{"compound": "ordered FeTe0.75Se0.25", "space_group": "Imm2", "method": "r2SCAN+rVV10", "number of 4p electrons per selenium atom in filled states": 4.7, "occupied Se 4p band centre relative to E_F [eV]": -4.10}
{"compound": "Y4PTe2Se", "space_group": "P2/m", "method": "r2SCAN+rVV10", "zz component of the P electric-field-gradient tensor in its principal axis system [×10²¹ V/m²]": 0.25, "P-site field-gradient asymmetry parameter": 0.13, "zz component of the Se electric-field-gradient tensor in its principal axis system [×10²¹ V/m²]": -1.01, "Se-site field-gradient asymmetry parameter": 0.77}
{"compound": "SnTl3Ca4", "space_group": "P4/mmm", "method": "r2SCAN", "zz component of the Sn electric-field-gradient tensor in its principal axis system [×10²¹ V/m²]": -4.74, "Sn-site field-gradient asymmetry parameter": 0.00}
{"compound": "Rh(001) on zircon-type ZrSiO4(101)", "method": "r2SCAN+rVV10", "interface spacing [angstrom]": 2.03}
{"compound": "Ru8LiN", "space_group": "P3m1", "method": "r2SCAN", "volume per atom [A^3/atom]": 12.7}
{"compound": "CdMgAgTlSe4", "space_group": "I-4", "method": "HSE06", "calculated band gap [eV]": 0.98}
{"compound": "Sb2S3", "space_group": "C2/m", "system": "Mn on Sb's site, site 4i at 0.13 0 0.49, in the growth that favours it most", "method": "r2SCAN+rVV10 with HSE06 band edges", "remark": "further charges may be stable", "defect formation energy at the valence band maximum (q = -1) [eV]": 1.38, "defect formation energy at the valence band maximum (q = -3) [eV]": 4.84, "defect formation energy at the valence band maximum (q = -4) [eV]": 6.25}
{"compound": "Pu2YTl3Se6", "space_group": "C2/m", "method": "r2SCAN+rVV10", "effective mass of electrons [m_0]": 13.00}
{"compound": "potassium tetrafluoromanganate(II)", "space_group": "Fmmm", "system": "on the lattice of Rb2MnF4", "method": "HSE06", "magnetization M [μB/atom]": 0.00}
{"compound": "VAl3Mg2S8", "space_group": "R-3m", "method": "r2SCAN", "B_0 [GPa]": 87}
{"compound": "Ca2Ag2STeF2", "space_group": "P4mm", "method": "r2SCAN+rVV10", "directionally averaged hole effective mass (harmonic mean) [m_0]": 0.659, "polycrystalline shear modulus in the Voigt-Reuss-Hill approximation [GPa]": 31.68, "modulus of elasticity (Hill average) [GPa]": 82.36, "C11 [GPa]": 124.0, "C12 [GPa]": 42.74}
{"compound": "h-tungsten(VI) oxide", "space_group": "P6/mmm", "system": "+1.12% shear strain between [1-100] and [0001]", "method": "SOGGA", "effective mass of electrons [m_0]": 0.24, "measured": "unstrained WO3 (P21/c): electron mass 0.9 m_e (298 K, approximate value)"}
{"compound": "MgB2C2", "space_group": "Cmce", "method": "the study of doping limits (r2SCAN+rVV10, against HSE06's band edges)", "E_F − E_V at the p-type doping limit [eV]": 0.49, "depth of the n-type pinning level below the bottom of the conduction band [eV]": -0.38}
{"compound": "Al4BaO7", "space_group": "Pmn21", "system": "at 600 K", "method": "r2SCAN", "a-axis κ_ph within one 100 nm crystallite [W/(m·K)]": 1.3, "single-grain lattice thermal conductivity κ_l (b axis, 100 nm grain) [W/(m·K)]": 1.9, "lattice contribution to the thermal conductivity along c within one grain of size 100 nm [W/(m·K)]": 2.1}
{"compound": "Ga5Cu3Sr2", "space_group": "Ibam", "method": "r2SCAN", "heat of formation [eV per atom]": -0.37}
{"compound": "strontium cobalt tungstate", "space_group": "C2/m", "method": "r2SCAN+U", "calculated band gap [eV]": 2.50}
{"compound": "Ga2MgBr8", "space_group": "C2/m", "method": "r2SCAN+rVV10 shifted to the HSE06 gap", "static refractive index n(0)": 1.85, "electronic part of the relative permittivity (ε_el)": 3.43, "refractive index n (λ = 589 nm)": 1.89, "birefringence Δn at long wavelengths": 0.065, "birefringence at 589 nm": 0.071, "Abbe number (ν_d)": 29}
{"compound": "CeTlNa2I6", "space_group": "R3", "method": "r2SCAN+U", "energy separation to the next valence band of the same spin [eV]": 0.19, "energy spacing ΔE between the α- and β-spin valence-band tops [eV]": 0.18}
{"compound": "InN", "space_group": "F-43m", "method": "MS-PBEl", "volume per atom [A^3/atom]": 15.9, "measured": "InN (P63mc): volume 15.39 Å³/atom (diffraction)"}
{"compound": "Ca2SrBa3S6", "space_group": "C2/m", "method": "r2SCAN+rVV10", "E above hull [meV per atom]": 43, "energy of cohesion [eV per atom]": 5.05, "volumetric mass density [g/cm3]": 3.78}
{"compound": "CoFeY2", "space_group": "R3m", "method": "r2SCAN + SOC", "orbital moment μ_L of Co for spins parallel to the a axis [μ_B]": 0.033}
{"compound": "WHfZr2N4", "space_group": "C2/m", "method": "OFR2", "remark": "doubtful: it includes the strain energy of another functional's geometry", "heat of formation [eV per atom]": -1.54}
{"compound": "Nd2PrLaO4Se3", "space_group": "Amm2", "method": "r2SCAN shifted to the HSE06 gap", "remark": "4f levels left out", "calculated absorption onset energy minus bandgap [eV]": 0.15, "absorption threshold for vertical transitions at α = 10 μm⁻¹ [eV]": 2.41, "α_direct at λ = 589 nm [per μm]": 0.00, "ideal solar cell efficiency for a 0.5 μm thick absorber with direct absorption only [%]": 15.1}
{"compound": "antifluorite sodium sulphide", "space_group": "Fm-3m", "method": "optB86b-vdW", "B_0 [GPa]": 30, "measured": "bulk modulus 49.4 GPa (antifluorite)"}